First-principles data

formula; space group; system; theory; remark; result; lab value
CaP; P-62m, No. 189; -; r2SCAN meta-GGA; -; "elastic stiffness C11 106 GPa; elastic stiffness C12 38.1 GPa; elastic stiffness C13 26.9 GPa; elastic stiffness C33 114 GPa; elastic stiffness C44 35.7 GPa"; -
Bi2Ba3O; Pbam, No. 55; -; r²SCAN+rVV10; -; "calculated minimum vertical gap between the valence and conduction bands 0.48 eV; calculated fundamental gap including spin–orbit effects 0.20 eV"; -
Pt4MgCa2Ge3; P-4m2, No. 115; -; r2SCAN meta-GGA; -; "electric field gradient Vzz at Ca 1.23 ×10²¹ V/m²; EFG asymmetry (Ca) 0.14; magnitude of the Ca quadrupole coupling constant 1.21 MHz; highest nuclear quadrupole resonance frequency of calcium 0.260 MHz; electric field gradient Vzz at Mg -0.07 ×10²¹ V/m²; EFG asymmetry (Mg) 0.00"; -
Ag2SrSi2; I4/mmm, No. 139; -; r²SCAN + SOC; The undoped crystal's own electrons and holes change the coefficient by 10 μV/K or more up to 10²⁰ per cm³ at 300 K, up to 10²¹ at 600 K and up to 10²¹ at 900 K, and the second set's often at heavier doping and lower temperature too. Those values hang on the overlap, and on giving electrons and holes the same relaxation time. r2SCAN can close a real gap; "σ/τ (undoped, 300 K) 580 ×10¹⁸ per Ω m s; σ/τ (undoped, 600 K) 580 ×10¹⁸ per Ω m s; σ/τ (undoped, 900 K) 580 ×10¹⁸ per Ω m s"; -
Tl3SbS3; R3m; -; r²SCAN+rVV10; -; "effective hole mass parallel to the ab plane 1.1 m_0; hole mass parallel to the c-axis 0.44 m_0"; hole mass = 0.196 m_e (light holes, 10 K, from exciton line shapes in wavelength-modulated reflection)
Ga2HfY2; -; (100)-oriented film, thickness: approx. 14 Å, indexing: ordered cell, substitution: Al for outermost Ga; HSE06 hybrid DFT; -; E_vac − EF 3.34 eV; -
CrFeGeSe4; P4_122, No. 91; -; r2SCAN meta-GGA; -; "NN Fe–Se separation 2.42 angstrom; NN Cr–Se separation 2.53 angstrom; NN Ge–Se separation 2.64 angstrom"; -
pyrochlore Nb2Ca2O7; -; -; r2SCAN meta-GGA; -; "electronic part of the relative permittivity (εel) 5.09; lowest zone-centre optical mode frequency -76 cm-1; ω_max(Γ) with LO–TO splitting 878 cm-1"; -
C12H16AuS8; P1, No. 1; -; r²SCAN+rVV10; -; DOS at EF 0.13 per eV per atom; -
AlKTe2; I4/mcm, No. 140; mobile holes (h⁺); HSE06 + SOC; -; "maximum S²σ/τ at 300 K 12 ×10¹⁰ W/(m K² s); maximum S²σ/τ at 600 K 29 ×10¹⁰ W/(m K² s); maximum S²σ/τ at 900 K 40 ×10¹⁰ W/(m K² s)"; -
Pd5Pt5In2; C2/m; -; r2SCAN meta-GGA; -; "real part of the dielectric constant at a wavelength of 633 nm -11; Im(ε) at 633 nm 20"; -
SrAl2Te2Se2; Cccm; -; r²SCAN+rVV10; -; "F_vib including zero-point energy at 50 K 30 meV/atom; F_vib including zero-point energy at 100 K 24 meV/atom; F_vib including zero-point energy at 200 K 0.0 meV/atom; F_vib including zero-point energy at 298 K -34 meV/atom; F_vib including zero-point energy at 600 K -181 meV/atom; F_vib including zero-point energy at 1000 K -435 meV/atom"; -